DFT results

| compound | space group | system | theory | calculated electronic band gap [eV] | measured |
|---|---|---|---|---|---|
| orthorhombic Cs$_2$P$_2$S$_6$ | Immm, no. 71 | - | GW (G₀W₀@r2SCAN) | 3.96 | - |
| BaH4O2Br2 | C2/m | - | DD-RSH-CAM | 8.40 | - |
| NiPSe | P3m1 | - | PBEsol+DMFT | 0.00 | - |
| Fe2Co5Ni5 | C2/m | -0.5% biaxial strain in the (010) plane | DFT-PBEsol | 0.00 | - |
| monoclinic As$_3$GaRb$_6$ | P2$_1$/m, no. 11 | - | r2SCAN+rVV10 | 0.67 | - |
| monoclinic Ba$_6$Ga$_4$O$_{15}$Y$_2$ | P2/c, no. 13 | - | DFT-HSE06 | 5.33 | - |
| rhombohedral Cs$_2$HgK$_2$Sb$_2$ | R$\bar{3}$m, no. 166 | - | DFT-HSE06 | 1.38 | - |
| trigonal Ga$_2$InSe$_2$Te | P3m1, no. 156 | (0001) in-plane biaxial strain of -1% | HSE06+D3 | 1.19 | - |
| tetragonal LaORh$_2$Si$_2$ | I4/mmm, no. 139 | - | optB88-vdW | 0.00 | - |
| tetragonal AgCl$_4$Ga | P$\bar{4}$2c, no. 112 | - | DFT-HSE06 | 4.64 | - |
| tetragonal OTeTh | P4/nmm, no. 129 | - | r2SCAN+rVV10 | 0.59 | optical gap 1.45 eV (at an unstated temperature, by optical absorption, on a single crystal) |
| orthorhombic CrSbZr | Pnma, no. 62 | - | r2SCAN+rVV10 | 0.00 | - |